DFT results

Q: What does r²SCAN+rVV10 with HSE06 band edges give for the V(S) defect in Sr4Se3S (#166) (in the growth that favours it most) (remark: further charges may be stable)?
A: The defect formation energy at mid-gap is -0.56 eV.

Task: estimate the r²SCAN+rVV10 result for K4Pu3SbS8 (R-3m).
Answer: spin splitting between the valence band edges 0.98 eV and width of the fully spin-polarized energy window above the CBM 0.57 eV

Q: What does MS0 give for Sr substituting for Ta (site 1 of 2) in BiTaO4 (P-1) (1 in 4) (remark: doubtful: it includes the strain energy of another functional's geometry)?
A: The substitution energy is 5.70 eV.

Task: estimate the r²SCAN+rVV10 result for Na6CaBr8 (Fm-3m).
Answer: conduction-band effective mass 0.34 m₀

Task: estimate the r²SCAN+rVV10 result for the PtCoO2(0001) [R-3m]/aluminum(111) [Fm-3m] interface.
Answer: work of separation per unit area 7.04 J/m^2, minimum interfacial distance 2.50 Å and contact potential 1.18 eV

Q: What does r²SCAN+SOC give for NaCrTiO4 (#74)?
A: The m_L(Cr) with spins along the a direction is -0.026 μB and the Cr orbital moment for magnetization along the b axis is -0.023 μB.

Task: estimate the r²SCAN shifted to the HSE06 gap result for LaMoN3 (R3c).
Answer: refractive index perpendicular to the c axis at 589 nm 4.15 and n (E ∥ c, λ = 589 nm) 3.34

Task: estimate the r²SCAN+rVV10 result for C11H12CoN2O4 (#2).
Answer: d_NN(N–H) 1.02 Å, d_NN(H–C) 1.08 Å, d_NN(C–O) 1.24 Å, d_NN(N–C) 1.33 Å, shortest C–C distance 1.34 Å and d_NN(Co–O) 1.99 Å

Q: What does r2SCAN give for La3Mg3Pd2Au (#189)?
A: The resistivity–mean free path product along the worst axis is 26.2 ×10⁻¹⁶ Ω m².

Task: estimate the r2SCAN result for gadolinium-155 Mössbauer spectra of GdFeGeO5 (#55).
Answer: Gd isomer shift relative to the SmPd3 source 0.58 mm/s, quadrupolar coupling constant at the Gd nucleus 5.38 mm/s, V_zz at the Gd nucleus 12.2 ×10²¹ V/m² and (V_xx − V_yy)/V_zz at the Gd site 0.79

Q: What does SCAN+rVV10 give for Ta5NbC2N4 (#38)?
A: The computed band gap is 0.00 eV.

Task: estimate the PBEsol result for Sb4Te3 (#166).
Answer: heat of formation -0.08 eV atom⁻¹

Task: estimate the r²SCAN+rVV10 with HSE06 band edges result for P-4m2 HgCdTe2(100) [zincblende (110)] on Pnma SrZrO3(001).
Answer: valence band offset E_v(HgCdTe2) − E_v(SrZrO3) 2.70 eV and conduction band offset E_c(HgCdTe2) − E_c(SrZrO3) -2.18 eV

Task: estimate the r2SCAN result for Ba2Ni2GaP (#36).
Answer: heat of formation -0.68 eV atom⁻¹

Q: What does r2SCAN give for a random substitutional alloy of CrxNi1−xB (x = 0.25) (#63)?
A: The mean nearest-neighbour Cr–B distance is 2.15 Å and the mean nearest-neighbour Ni–B distance is 2.16 Å.

Q: What does r2SCAN give for cubic Laves phase LaAl2 (#227)?
A: The 5d-projected electron count per La site in the occupied bands is 2.4, the normalized first moment of the occupied La 5d projected density of states about E_F is -2.08 eV, the 4f-projected electron count per La site in the occupied bands is 0.2, the normalized first moment of the occupied La 4f projected density of states about E_F is -1.35 eV, the 3p-projected electron count per Al site in the occupied bands is 2.1 and the normalized first moment of the occupied Al 3p projected density of states about E_F is -2.78 eV.

Task: estimate the r²SCAN+rVV10 result for CdSnSbAs (#9).
Answer: phonon free energy at 50 K 22 meV atom⁻¹, phonon free energy at 100 K 15 meV atom⁻¹, phonon free energy at 200 K -12 meV atom⁻¹, phonon free energy at 298 K -50 meV atom⁻¹, phonon free energy at 600 K -212 meV atom⁻¹ and phonon free energy at 1000 K -487 meV atom⁻¹

Task: estimate the r2SCAN result for CuZn2MnS4 (#121).
Answer: resistivity–mean free path product along the worst axis 52.1 ×10⁻¹⁶ Ω m² and spin polarisation of the current 100 %

Q: What does PBEsol give for Cs3KH4O4 (#1)?
A: The cell volume per atom is 16.7 Å³/atom.

Q: What does HSE06 with spin-orbit coupling give for Tl4PbO3 (#8)?
A: The HSE06 spin splitting at the conduction band minimum is 3 meV, the coefficient of the k-linear term in the conduction-band-edge spin splitting calculated with HSE06 is 0.32 eV Å, the Rashba-like share of the spin pattern at the bottom of the conduction band (HSE06 hybrid functional) is 50 %, the fraction of the CBM spin texture along a single axis (HSE06) is 96 %, the overall proportion of CBM spin polarization along one axis from HSE06 is 85 % and the HSE06 VBM valley splitting is 0.000 meV.

Task: estimate the HSE06 result for the V(P) defect in In3AsP2 (#9) (site 4a at 0.38 0.42 0.13).
Answer: (3+/+) transition level above the valence band 0.12 eV, (3+/+) transition level below the conduction band 0.95 eV, (+/−) transition level above the valence band 0.88 eV and (+/−) transition level below the conduction band 0.19 eV

Q: What does r²SCAN+rVV10 give for C13H14Cl2CoN2 (#44)?
A: The B_0 is 16 GPa.

Task: estimate the r2SCAN result for Sr2AgGa7 (#115).
Answer: cell volume per atom 21.0 Å³/atom

Q: What does HSE06 give for Ba3OS2 (P-3m1)?
A: The computed band gap is 3.09 eV.

Task: estimate the r2SCAN result for SrFeGe3 (#107) (remark: With all its spins parallel, the crystal lies 9.8 meV per spin above this order in r2SCAN, which is far less than in the model. So its spins don't follow the model, and none of these values can be relied on).
Answer: average spin moment per Fe atom including induced moments 2.08 μB

Task: estimate the r²SCAN+rVV10 result for C6H4BO2Br (#15).
Answer: conduction-band effective mass 1.80 m₀

Task: estimate the LDA result for chalcopyrite AgGaS2 (#122) (+3% biaxial strain in the (110) plane).
Answer: cell volume per atom 21.2 Å³/atom
When unstrained AgGaS2 (I-42d) is measured, the volume is 21.30 Å³/atom (diffraction).

Q: What does r²SCAN+U give for Fe2B2O5 (#2)?
A: The Neel temperature is 31 K, the T_MFA is 43 K and the energy span of the magnon dispersion is 8.1 meV.

Task: estimate the SevenNet-0 (machine-learned potential) result for PbCoF4 (#12).
Answer: B_0 36 GPa

Q: What does r2SCAN give for La2Ir4GaP3 (#115)?
A: The V_zz at the La nucleus is -4.81 ×10²¹ V/m², the (V_xx − V_yy)/V_zz at the La site is 0.84, the magnitude of C_Q(La) is 24.0 MHz, the highest pure quadrupole resonance frequency of lanthanum is 4.75 MHz, the V_zz at the Ga nucleus is -6.23 ×10²¹ V/m² and the (V_xx − V_yy)/V_zz at the Ga site is 0.00.

Task: estimate the r²SCAN with HSE06 band edges result for interstitial Ga in InGa3N4 (Cm) (remark: further charges may be stable).
Answer: (3+/2+) triple donor level above the valence band 2.02 eV, (3+/2+) triple donor level below the conduction band 0.16 eV, (2+/+) double donor level above the valence band 2.06 eV, (2+/+) double donor level below the conduction band 0.12 eV, (+/0) donor level above the valence band 2.16 eV and (+/0) donor level below the conduction band 0.02 eV

Task: estimate the r²SCAN+U result for Li2FeO2 (#12).
Answer: spacing between the uppermost valence band and the next one of like spin 0.00 eV